## NdP (NaCl type, Fm-3m, 8 atoms per cell)
Lab-measured results
conventional cell volume: 197.7 Å³, or 24.72 Å³ per atom

## MnO (manganosite, Fm-3m, Z = 4)
Lab-measured results
conventional cell volume: 87.82 Å³, or 10.98 Å³ per atom

## LiH4C2O4 (P-1, Z = 4, 120 K, diffraction)
Lab-measured results
conventional cell volume: 385.6 Å³, or 8.76 Å³ per atom

## CoSe2 (pyrite, Pa-3, 12 atoms per cell)
Lab-measured results
conventional cell volume: 201.8 Å³, or 16.82 Å³ per atom